Simulation summary

crystal  space group  case  method  remark  computed band gap [eV]  observed
As2O3  R3m  -  rev-vdW-DF2  doubtful: it relaxed to a cell whose proportions differ from the given one's by over 8%  2.5  As2O3 (phase not stated): band gap = 4.0 eV (approximate value)
InSbO4  P21/c  -  r²SCAN  -  1.7  -
Nb2WCN2  Amm2  -  HSE12+SOC  -  0.0  -
Sr4Fe3MoO12  P4/mmm  -  HSE  -  1.0  -
BaTcH9  P63/mmc  -  r²SCAN  -  3.8  -
AgIrS2  R-3m  -  HSE  -  1.9  -
tetragonal scheelite BiVO4  I41/a  +3% (110) biaxial strain, out-of-plane dimension fixed  HSE  -  3.5  -
C14H17N3O2  P-1  -  HSE  -  3.6  -
CsRbTl2Hg2S4  P2  -  GGA-PBEsol  -  1.4  -
HfZrTiTe4Se2  Cm  -  HSE06+D3(BJ)  -  0.0  -
Sr2Mg2HfScAu4  C222  -  HISS+SOC  -  0.0  -
WC-type NbN  P-6m2  -  HSEsol  -  0.0  NbN (phase not stated): band gap = 0 eV (a metal, no gap)
Ti5Sn  Cmmm  (100) surface plane, t_film = 8.0 Å  SOGGA  -  0.0  -
La4Pd3Rh  P-1  +2% (001) biaxial strain  HSE  -  0.0  -
Ca3Au2Si3  Cmcm  -  r²SCAN  -  0.0  -
Sr3Sc2MoO9  C2/m  -  HSE  -  3.1  -
RbKScF5  Pmmm  on the lattice of RbKAlF5  HSE  -  9.1  -
HgSnSe  P3m1  -  r²SCAN  -  0.2  -
Lu3O4F  C2/c  -  HSE  -  3.8  -
In2NbVO8  Amm2  (1+1) SL  rVV10  -  3.1  -
α-Ti  -  -  optB88-vdW  -  0.0  band gap = 0 eV (a metal, no gap)
KAuI2  C2/m  -  B1WC  -  3.9  -
Li4Y3InF16  P-4  -  G0W0 with spin-orbit coupling  -  10.5  -
t-HfO2  -  -  HSE  -  6.4  HfO2 (monoclinic, P21/c): band gap = 5.8 eV